* monoclinic Cu2ZnSiTe2Se2 (C2): r2SCAN meta-GGA energy above hull 37 meV/atom, cohesive energy 3.28 eV/atom, density 5.54 g/cm³, formation energy with spin-orbit coupling -0.338 eV/atom
* La3ScSn2 (Immm): r2SCAN meta-GGA electrons per atom (filled shells, La 5d) 2.2, band centre from the Fermi level (filled shells, La 5d) -1.44 eV, electrons per atom (filled shells, La 4f) 0.1, band centre from the Fermi level (filled shells, La 4f) -1.05 eV, electrons per atom (filled shells, Sc 3d) 1.6, band centre from the Fermi level (filled shells, Sc 3d) -1.09 eV
* tetragonal AlP (P42/mnm), +1.5% isotropic strain within the (100) plane: SG4 lowest optical phonon at the zone centre (negative if imaginary) 48.98 cm⁻¹, mean electronic relative permittivity 8.369, long-wavelength refractive index (mean over directions) 2.893; vs measured: unstrained AlP (F-43m): electronic permittivity 7.54; unstrained AlP (zincblende, F-43m): refractive index 3 (at 500 nm)
* TbTe(100) [Fm-3m]/Nb3Si2(100) [P4/mbm] interface: r²SCAN+rVV10 work of separation 1.80 J/m², shortest distance across 2.80 Å, contact potential -0.0828 eV
* monoclinic Al2S3 (C2/m): r2SCAN meta-GGA volume 18.9 Å³/atom
* orthorhombic YNiGa (Pnma): r2SCAN meta-GGA field gradient Vzz (Y) 2.97 ×10²¹ V/m², field gradient's asymmetry (Y) 0.72, field gradient Vzz (Ni) 3.85 ×10²¹ V/m², field gradient's asymmetry (Ni) 0.38, quadrupole coupling size (Ni) 15.1 MHz, highest NQR line (Ni) 7.72 MHz
* orthorhombic Nb8Fe (Fmmm): r2SCAN meta-GGA calculated band gap 0.00 eV
* orthorhombic CaCoRu2B2 (Cmmm): r2SCAN meta-GGA bulk modulus 177 GPa
* BaRu4B4 (P42/n): r2SCAN meta-GGA net moment 0.00 μB/atom
* eta-Nb3Ni2Si: DFT (PBEsol) density 8.27 g/cm³, energy above competing phases 50 meV/atom, states at Fermi level 0.81 per eV per atom
* Sr3Cr2O8 (R-3m): HSE06 hybrid DFT energy of formation -2.44 eV/atom
* Rb6OSe2 (P-3m1): HSE06 hybrid DFT calculated least direct gap 2.68 eV, calculated band gap with spin-orbit coupling 2.66 eV
* Im-3m Ra(111) on P63mc InN(0001)A: r²SCAN+rVV10 shortest distance across 2.48 Å, interface dipole -1.99 eV
* monoclinic Zn2Sn2As3N (C2): r2SCAN meta-GGA field gradient Vzz (Zn) -4.77 ×10²¹ V/m², field gradient's asymmetry (Zn) 0.42, quadrupole coupling size (Zn) 14.1 MHz, highest NQR line (Zn) 4.08 MHz, field gradient Vzz (Sn) -4.85 ×10²¹ V/m², field gradient's asymmetry (Sn) 0.58
* tetragonal Pr2Fe2O3Se2 (I4/mmm): r2SCAN meta-GGA electrons per atom (filled shells, Pr 5d) 1.3, band centre from the valence band top (filled shells, Pr 5d) -4.02 eV, electrons per atom (filled shells, Fe 3d) 6.3, band centre from the valence band top (filled shells, Fe 3d) -3.11 eV, electrons per atom (filled shells, O 2p) 4.9, band centre from the valence band top (filled shells, O 2p) -4.05 eV
* tetragonal MnTl3 (P42/mnm): r2SCAN meta-GGA net moment 0.00 μB/atom
* cubic Cs2RbBiF6 (Fm-3m): r2SCAN meta-GGA bulk over shear modulus 4.25, longitudinal sound speed 2.82 km/s, transverse sound speed 1.19 km/s, mean sound speed 1.35 km/s, Debye temperature 140 K, minimum lattice thermal conductivity 0.35 W/(m K)
* CuMgInTe3 (Cm), Mg on In's site: r²SCAN+rVV10 with HSE06 band edges transition level above valence band (0/-1) 0.22 eV, transition level below conduction band (0/-1) 1.20 eV
* rhombohedral Li2FePuO6 (R3): r²SCAN+U site moments (Fe) 3.92 μB, site moments (Pu) 1.44 μB
* tetragonal HfVAu4 (101) (P4/mmm), 9.6 Å slab: r2SCAN meta-GGA surface energy 1.77 J/m2
* monoclinic SrCr2O4 (P21/m): r²SCAN+U electrons per atom (filled shells, Cr 3d) 4.1, band centre from the valence band top (filled shells, Cr 3d) -2.28 eV, electrons per atom (filled shells, O 2p) 5.1, band centre from the valence band top (filled shells, O 2p) -3.32 eV
* Ba2SiO4 (P21/m): HSE06 hybrid DFT electronic permittivity 2.94, refractive index 1.72, birefringence 0.023, reflectance below the gap 0.069, electronic polarisability 11.7 Å³ per formula unit; vs measured: Ba2SiO4 (Pnma): refractive index 1.81 (at 589 nm, least principal value)
* Sc4RhIr3 (I4/mmm): r2SCAN meta-GGA shear modulus 72.2 GPa, Young's modulus 190 GPa, Poisson ratio 0.32, density 10.8 g/cm³, hydrostatic bulk modulus 173 GPa, universal anisotropy index 0.09
* tetragonal AgZnVO4 (I-4), +0.8% isotropic strain within the (100) plane: DFT-LDA energy relative to the unstrained cell 0.398 meV/atom, mean in-plane stress, positive in tension 0.546 GPa